First-principles data

Within HSE06 + SOC, p-type carriers in BaSr2CaSb2O (I4mm) is found to have a Seebeck coefficient at 900 K and a carrier concentration of 1e+18 cm⁻³ of 572 uV/K, a Seebeck coefficient at 900 K and a carrier concentration of 1e+19 cm⁻³ of 376 uV/K, a Seebeck coefficient at 900 K and a carrier concentration of 1e+20 cm⁻³ of 190 uV/K and a Seebeck coefficient at 900 K and a carrier concentration of 1e+21 cm⁻³ of 73 uV/K.
Within r²SCAN, PdAg3Au2 (P6/mmm) is found to have a PDOS(EF) of palladium 4d orbitals per eV per atom of Pd of 0.36, a PDOS(EF) of silver 4d orbitals per eV per atom of Ag of 0.043 and a PDOS(EF) of gold 5d orbitals per eV per atom of Au of 0.078.
Nb3Br8 (P-3m1) was studied in SevenNet-0 (machine-learned potential) (remark: doubtful: it includes the strain energy of another functional's geometry), where its enthalpy of formation equals -1.04 eV/atom.
CuAu-ordered CuAlSe2 (-0.8% strain applied along the [110] axis) was studied in r²SCAN+D3(BJ), where its strain energy equals 0.161 meV/atom and its stress along the uniaxial loading direction (positive for tension) equals -0.308 GPa.
Within r²SCAN, K2NF7 (P-1) is found to have a N–F nearest-neighbor distance of 1.38 Å, a smallest fluorine–fluorine separation d_min of 1.95 Å and a K–F nearest-neighbor distance of 2.69 Å.
SrAg2GeS4 (I-42m) was studied in r²SCAN, where its calculated band gap Eg equals 0.76 eV. Experimentally, it has a band gap of 1.73 eV (tetragonal Ag2BaGeS4 type, powder, diffuse reflectance).
Within HSE, InAl3PAs3 (Pmm2) is found to have a longest In bond length in the first coordination shell of 2.600 Å.
RhPSe (P2_13) was studied in r²SCAN, where its rate of change of the band gap with pressure equals 20.7 meV/GPa, its calculated change in band gap per unit volumetric strain equals -3.29 eV, its calculated direct band gap deformation potential ∂Eg,dir/∂ln V equals -2.03 eV and its incompressibility K equals 159 GPa.